We ran DFT-PBEsol on YLuPt2Sb2 (No. 115) and found that its mean linear thermal expansion coefficient at 300 K is 9.307 10⁻⁶/K, its mean Grüneisen parameter at 300 K is 1.808, its heat capacity at constant pressure at 300 K is 146.82 J/(mol K) and its entropy at 298.15 K is 235.68 J/(mol K).
We ran PET-OMAD-S (machine-learned potential) on Pd (Fm-3m) and found that its mean linear thermal expansion coefficient at 300 K is 13.08 10⁻⁶/K, its mean Grüneisen parameter at 300 K is 2.968, its heat capacity at constant pressure at 300 K is 24.66 J/(mol K) and its entropy at 298.15 K is 35.53 J/(mol K). In experiments on it, the linear thermal expansion coefficient is 11.8 10⁻⁶/K (298 K, CRC Handbook value), the Grüneisen parameter is 2.2 (fcc, low-temperature limit, electronic), the heat capacity is 25.8 J/(mol K) (fcc, 273 K) and the standard entropy is 37.6 J/(mol K) (298 K).